monoclinic ordered CuW$_{0.5}$Mo$_{0.5}$O$_4$ (space group C2/m, #12) / DFT-r2SCAN / cell volume per atom 13.3 A^3/atom
trigonal strontium calcium nitride SrCa$_2$N$_2$ (space group P$\bar{3}$m1, #164) / r2SCAN+rVV10 / cell volume per atom 18.2 A^3/atom
rhombohedral ordered Hg$_{0.25}$Zn$_{0.75}$S$_{0.5}$Te$_{0.5}$ (space group R3m, #160) / DFT-r2SCAN / cell volume per atom 25.4 A^3/atom
orthorhombic CrCo intermetallic (space group Pnma, #62), P = 20 GPa / PET-MAD-S 1.6 (machine-learned potential) / cell volume per atom 9.8 A^3/atom
monoclinic Sr$_4$As$_2$O (space group P2$_1$/m, #11) / r2SCAN+rVV10 / cell volume per atom 29.4 A^3/atom
monoclinic Ag$_2$MoI$_4$O$_{14}$ (space group C2/c, #15) / DFT-r2SCAN / cell volume per atom 14.8 A^3/atom [experiment: volume 14.80 Å³/atom (293 K, diffraction)]
tetragonal LaPdBi$_2$ intermetallic (space group P4/nmm, #129) / DFT-HSE06 / cell volume per atom 27.3 A^3/atom
cubic radium yttrium platinum oxide Ra$_2$YPtO$_6$ (space group Fm$\bar{3}$m, #225) / DFT-r2SCAN / cell volume per atom 15.1 A^3/atom